With r²SCAN+rVV10, we obtain for La$_6$Sb$_2$PSe$_3$ (space group C2/m) a DOS(E$_F$) of 0.39 per eV per atom.
With r²SCAN+rVV10, we obtain for cubic Al(110) on top of monoclinic Sc$_2$Si$_2$O$_7$(110) a shortest interfacial contact distance of 1.87 angstrom and an interface dipole of 0.666 eV.
Calculations on La$_2$Pt$_4$AuSn$_3$ (space group P$\bar{4}$m2) with DFT (r2SCAN) yield a mean net atomic charge of La from Bader analysis of 1.70 e, a mean net atomic charge of Pt from Bader analysis of -1.14 e, a mean net atomic charge of Au from Bader analysis of -0.48 e and a mean net atomic charge of Sn from Bader analysis of 0.54 e.
Calculations on Zr vacancy in BaZrO3 (space group I4/mcm) with r²SCAN with HSE06 band edges yield a number of unpaired electrons in the +3 charge state of 1, a number of unpaired electrons in the +2 charge state of 0.00, a number of unpaired electrons in the +1 charge state of 1, a number of unpaired electrons in the 0 charge state of 0.00 and a number of unpaired electrons in the -4 charge state of 0.00.
With DFT (r2SCAN), we obtain for K$_4$RuO$_4$ (space group I4/m) an enthalpy of formation of -1.42 eV per atom.
With r²SCAN+rVV10, we obtain for V$_{Ni}^{0}$ (12-fold site) in Ni$_6$BSi$_2$ (space group P31m) (27-atom cell, chemical potentials of the pure elements) a ΔE$_f$ of 1.58 eV.
With DFT (r2SCAN), we obtain for SrCe$_2$S$_4$ (space group I$\bar{4}$2d) a distance to the convex hull of 0.0 meV per atom, a cohesive energy per atom of 5.52 eV per atom and a ρ of 4.92 g/cm^3.
Experiment gives TiS3 (P21/m) an optical gap of 1.0 eV (rounded literature value). With GW (G0W0@r²SCAN), we obtain for titanium trisulphide (space group P2$_1$/m) a computed direct band gap of 1.14 eV, a spectral weight of the quasiparticle peak at the VBM of 0.73 and a Z$_{CBM}$ of 0.71.
With DFT (LDA), we obtain for AlPt$_2$Zn$_2$Ga$_2$ (space group R$\bar{3}$m) (remark: doubtful: it includes the strain energy of another functional's geometry) an enthalpy of formation of -0.42 eV per atom.
With DFT (r2SCAN), we obtain for Ta$_2$Al (space group I4$_1$/amd) a bulk modulus B$_0$ of 180 GPa.
Calculations on Y$_6$Si$_2$PSe$_3$ (space group C2/m) with DFT (r2SCAN) yield an ε$_1$ at 633 nm of 5.2 and an imaginary permittivity ε″ at 633 nm of 9.2.
Calculations on Ca2MnIr4P3 (space group P-4m2) with r²SCAN + SOC yield a magneto-crystalline anisotropy energy density K$_{MCA}$ of 6.24 MJ/m³ and a magnetic anisotropy ΔE of 6.3 meV per magnetic atom.
Calculations on Sr2Pd3P3 (space group Immm) with r²SCAN + SOC (remark: The undoped crystal's own electrons and holes change the coefficient by 10 μV/K or more up to 10²¹ per cm³ at 300 K, up to 10²¹ at 600 K and up to 10²¹ at 900 K, and the second set's often at heavier doping and lower temperature too. Those values, of which some even have their sign reversed, hang on the overlap, and on giving electrons and holes the same relaxation time. r2SCAN can close a real gap) yield a thermoelectric power of the undoped crystal parallel to the b axis at 900 K of -10 μV K⁻¹.
Calculations on the tungsten(IV) oxide(110) surface (space group Fm$\bar{3}$m) (thickness t = 13.8 Å) with hybrid DFT (HSE06) yield a computed bandgap of 0.00 eV.
Calculations on Gd$_{Li}$ in LiBeN (space group P2$_1$/c) with hybrid DFT (HSE06) (remark: further charges may be stable; 4f levels left out) yield an E(+2/+1) - E$_{VBM}$ of 2.78 eV, an E$_{CBM}$ - E(+2/+1) of 1.12 eV, an E(+1/0) - E$_{VBM}$ of 3.19 eV and an E$_{CBM}$ - E(+1/0) of 0.71 eV.
With r²SCAN+rVV10 shifted to the HSE06 gap, we obtain for Na2YUTe4 (space group P2/m) a computed onset energy in excess of the band gap E$_g$ of 0.12 eV, a photon energy hν at the 10 per micron onset of direct absorption of 1.75 eV, a 589 nm absorption coefficient due to k-conserving transitions of 5.1 per μm and a limiting efficiency of a 0.5-micrometre-thick solar cell based on the direct absorption spectrum of 22.2 %.